Calculations on RbSbCl2F2 [P2/c] with r2SCAN+rVV10 yield a hole mass (at 3° from [101]) of 0.97 m_e, a hole mass (at 20° from [10−1]) of 6.3 m_e and a hole mass (along b) of 6.6 m_e.
With r2SCAN+U, we obtain for the magnesium vanadium oxide MgV$_4$O$_8$ [Pm, #6] a hole mass (at 4° from a) of 1.7 m_e, a hole mass (along b) of 2.0 m_e and a hole mass (at 4° from the normal to the ab plane) of 11 m_e.
Calculations on FrH$_2$Cl [Pmmn, #59] with r2SCAN+rVV10 yield a hole mass (along b) of 1.4 m_e, a hole mass (along a) of 1.4 m_e and a hole mass (along c) of 15 m_e.
Calculations on SrLa$_4$Si$_3$O$_{13}$ [P6$_3$, #173] with r²SCAN yield a hole mass (in the ab plane) of 25 m_e and a hole mass (along c) of 0.93 m_e.
Calculations on Zn$_4$TeSe$_3$ [R3m, #160] with r2SCAN+rVV10 yield a hole mass (in the ab plane) of 0.44 m_e.
Calculations on rubidium hydrogen selenate [P1, #1] with r²SCAN yield a hole mass (at 24° from [110]) of 37 m_e.
Calculations on Np(HPO3)2 [C2/m] with r2SCAN+rVV10 yield a hole mass (along b) of 2.3 m_e.
Calculations on Pb2MgWO6 [Pnma] with r²SCAN yield a hole mass (along b) of 0.42 m_e, a hole mass (along c) of 0.92 m_e and a hole mass (along a) of 1.1 m_e.
Calculations on the barium holmium iron oxide BaHoFe$_4$O$_7$ [P1, #1] with r2SCAN+U yield a hole mass (at 6° from [111]) of 2.9 m_e, a hole mass (at 11° from [1−11]) of 3.4 m_e and a hole mass (at 12° from [1−1−1]) of 7.1 m_e.
With r²SCAN, we obtain for KMo$_2$O$_6$F [C2/c, #15] a hole mass (at 26° from the normal to the ab plane) of 5.0 m_e, a hole mass (along b) of 5.8 m_e and a hole mass (at 5° from [10−1]) of 17 m_e.
With r²SCAN, we obtain for the bismuth oxide Bi$_{16}$O$_{25}$ [I$\bar{4}$2m, #121] a hole mass (in the ab plane) of 5.6 m_e and a hole mass (along c) of 6.1 m_e.
Calculations on Ca2FeSbO6 [P21/c] with r2SCAN+U yield a hole mass (at 2° from the normal to the ab plane) of 0.88 m_e, a hole mass (along b) of 1.9 m_e and a hole mass (at 2° from a) of 2.0 m_e.
With r²SCAN, we obtain for the potassium bismuth mercury fluoride KBiHg$_2$F$_8$ [Pmmm, #47] a hole mass (along b) of 1.6 m_e and a hole mass (along a) of 5.5 m_e.
With r2SCAN+rVV10, we obtain for Ge$_3$S$_2$Cl$_2$ [C2/m, #12] a hole mass (at 8° from [10−1]) of 0.55 m_e, a hole mass (at 27° from the normal to the ab plane) of 1.0 m_e and a hole mass (along b) of 1.1 m_e.
With r2SCAN+rVV10, we obtain for germanium(II) sulfide [P2$_1$/m, #11] a hole mass (along a) of 0.16 m_e, a hole mass (along b) of 0.17 m_e and a hole mass (normal to the ab plane) of 0.59 m_e. When GeS (orthorhombic layered, Pnma) is measured, the hole mass is 2.44 m_e (along c, 77 K, ARPES).
Calculations on Tl2AgZnF6 [I4/mmm] with r²SCAN yield a hole mass (in the ab plane) of 1.7 m_e and a hole mass (along c) of 0.90 m_e.